Simulation summary

Crystal	Space group	Case	Method	Remark	Result	observed
Ca2FeGaO5	Pnma	-	r2SCAN+U	-	vibrational Helmholtz free energy at 50 K 62 meV atom⁻¹; vibrational Helmholtz free energy at 100 K 60 meV atom⁻¹; vibrational Helmholtz free energy at 200 K 51 meV atom⁻¹; vibrational Helmholtz free energy at 298 K 34 meV atom⁻¹; vibrational Helmholtz free energy at 600 K -54 meV atom⁻¹; vibrational Helmholtz free energy at 1000 K -228 meV atom⁻¹	-
SnMgCa2Te4	R-3m, rhombohedral	-	r2SCAN+rVV10	-	ΔHf -1.2 eV per atom	-
AgAu3Ti2	P4mm, tetragonal	-	DFT (PBEsol)	-	wavenumber of the lowest-lying optical phonon at the Brillouin zone centre (negative if imaginary) 64.81 cm-1	-
YAl2Si2	P-3m1	-	DFT (r2SCAN)	-	mean on-site force constant Φii of Y 100 N/m; mean on-site force constant Φii of Al 116 N/m; mean on-site force constant Φii of Si 155 N/m	-
C18H13NO2	P-1, triclinic	-	r2SCAN+rVV10	-	ΔHf -0.1 eV per atom	-
Ga3IrSc4	Pmm2, orthorhombic	-	DFT (r2SCAN)	-	unscreened plasma frequency 3.22 eV; RMS Fermi velocity 3.45 ×10⁵ m/s; electrical resistivity times electron MFP 18.7 ×10⁻¹⁶ Ω m²; minimum plasma frequency 1.48 eV; maximum plasma energy ħω_p 4.71 eV; ρ0λ along the best axis 9.99 ×10⁻¹⁶ Ω m²	-
Cd2HgS2Se	R3m, rhombohedral	-	hybrid DFT (HSE06)	-	computed minimum direct band gap 0.952 eV	-
PdPrP	P6_3/mmc, hexagonal	hole-type charge carriers	hybrid DFT (HSE06)	-	thermopower S with 1e+18 carriers/cm³ at 900 K -19 μV/K; thermopower S with 1e+19 carriers/cm³ at 900 K -19 μV/K; thermopower S with 1e+20 carriers/cm³ at 900 K -18 μV/K; thermopower S with 1e+21 carriers/cm³ at 900 K -3 μV/K	-
MnMg3Se4	Pmn2_1, orthorhombic	-	r2SCAN+rVV10	-	highest lattice vibrational frequency 331 cm-1; frequency of the highest longitudinal optical (LO) mode at the Γ point 331 cm-1; average phonon frequency 182 cm-1; equivalent Debye temperature for the first phonon frequency moment 348 K; largest phonon band gap 39 cm-1; vibrational zero-point energy 33.8 meV atom⁻¹	-
SnHfCa2O6	P2_1/c, monoclinic	-	DFT (r2SCAN)	-	me* at 6° from the ab-plane normal 0.59 m₀; electron mass parallel to the b-axis 0.63 m₀; electron effective mass me* at 6° from a 0.78 m₀	-
As4S3O	P1, triclinic	-3% isotropic strain within the (001) plane	r2SCAN+D3(BJ)	without LO-TO splitting	highest optical phonon frequency at Γ 561 cm-1	-
K3NaO(NO2)2	Immm	-	DFT (r2SCAN)	-	E_hull 55 meV atom⁻¹; cohesive energy Ec 3.53 eV per atom; crystal density 2.10 g cm⁻³	-
Cu/CdZnTe2 (001) interface	-	-	r2SCAN with HSE06 band edges	this method failed a lab check: a barrier's change between two contacts on one III–V crystal; this method failed a lab check: a barrier's change between two nitrides or other such compounds on Si or Ge	hole Schottky barrier 0.85 eV	-
TiW4NbC6	P-6m2, hexagonal	-	AM05	-	magnetization M 0.0 μB/atom	-
NH4At	Imm2, orthorhombic	-	r2SCAN+D3(BJ)	-	ΔHf -0.5 eV per atom	-
Au6Pd2Ta	C2/m, monoclinic	-	DFT (r2SCAN)	-	bulk modulus 167 GPa	-
Sc2Ga3AlN6	C2/m	(100) surface, 9.1 Å film	r2SCAN+SOC	-	surface ionization potential 4.4 eV	-
m-HfO2	-	nitrogen replacing oxygen, 4e Wyckoff site, (x, y, z) = (0.43, 0.17, 0.66)	hybrid DFT (HSE06)	-	charge-state transition level (2+/3+) referenced to the VBM 1.13 eV; charge-state transition level (2+/3+) under the CBM 4.59 eV; charge-state transition level (-/0) referenced to the VBM 2.13 eV; charge-state transition level (-/0) under the CBM 3.59 eV	-
Fe6OF11	Amm2, orthorhombic	-	r2SCAN+U	-	hole eff. mass (a direction) 6.5 m₀	-
BiMg2Se	R-3m, rhombohedral	-	DFT (r2SCAN)	-	unscreened plasma frequency 4.74 eV; RMS Fermi velocity 9.25 ×10⁵ m/s; electrical resistivity times electron MFP 21.5 ×10⁻¹⁶ Ω m²; minimum plasma frequency 0.58 eV; maximum plasma energy ħω_p 5.80 eV; ρ0λ along the best axis 14.5 ×10⁻¹⁶ Ω m²	-
AuBe2	Fd-3m	-	r2SCAN+rVV10	-	magnetization M 0.0 μB/atom	-
MnBi2Te4	R-3m, rhombohedral	-	r2SCAN+rVV10	-	volume per atom 32 A^3/atom	volume 31.69 Å³/atom (diffraction)
HgCaSrP2	Cmc2_1, orthorhombic	-	r2SCAN+rVV10	-	principal component of the electric field gradient at the strontium site 3.80 ×10²¹ V/m²; EFG asymmetry parameter η at the Sr site 0.04; abs(CQ) for Sr 28.0 MHz; highest Sr NQR frequency 4.67 MHz; principal component of the electric field gradient at the calcium site 1.18 ×10²¹ V/m²; EFG asymmetry parameter η at the Ca site 0.28	-
Pt2MgY	P4/mmm, tetragonal	-	DFT (r2SCAN)	-	unscreened plasma frequency 6.24 eV; RMS Fermi velocity 9.46 ×10⁵ m/s; electrical resistivity times electron MFP 12.4 ×10⁻¹⁶ Ω m²; minimum plasma frequency 5.99 eV; maximum plasma energy ħω_p 6.70 eV; ρ0λ along the best axis 10.4 ×10⁻¹⁶ Ω m²	-
Zn3Tb	Pnma, orthorhombic	-	DFT (r2SCAN)	-	N(EF) 0.43 per eV per atom	-
ZrGeTe4	Cmc2_1, orthorhombic	(010) surface plane	r2SCAN+rVV10	-	surface ionization potential 4.9 eV	-
CaGe3Br8	R-3m, rhombohedral	-	r2SCAN+rVV10	-	germanium 4s occupation number per atom 2.0; Ge 4s-band center vs. VBM (occupied states) -6.10 eV; germanium 4p occupation number per atom 1.6; bromine 4p occupation number per atom 5.4; Br 4p-band center vs. VBM (occupied states) -2.27 eV	-
Sr3FeO4F	I4/mcm	-	r2SCAN+U	-	pressure coefficient of the band gap dE_g/dP 1.0 meV/GPa; computed volume deformation potential of the band gap aV -0.09 eV; computed volume deformation potential of the minimum direct band gap -0.13 eV; volume dependence of the magnetic moment, ∂ln m/∂ln V 0.05; bulk modulus of elasticity 93.6 GPa	-
BiZnSr2N	P2_1/m, monoclinic	-	r2SCAN+rVV10	-	bulk modulus 48 GPa	-
ThMn12-type Co12Y	-	-	DFT (r2SCAN)	-	saturation magnetisation μ_0M_s 1.55 T; degree of spin polarisation at the Fermi energy -63 %	-
Cu2AgSbS4	I-42m, tetragonal	electrons as charge carriers	HSE06 with spin–orbit coupling	-	thermopower S with 1e+18 carriers/cm³ at 900 K -377 μV/K; thermopower S with 1e+19 carriers/cm³ at 900 K -274 μV/K; thermopower S with 1e+20 carriers/cm³ at 900 K -157 μV/K; thermopower S with 1e+21 carriers/cm³ at 900 K -88 μV/K	-
wurtzite CuI	P63mc	(11-20) surface, ending in CuI over CuI, from the bulk band edges	r2SCAN+rVV10	-	surface electron affinity χ 3.0 eV	CuI (F-43m): surface electron affinity 3 eV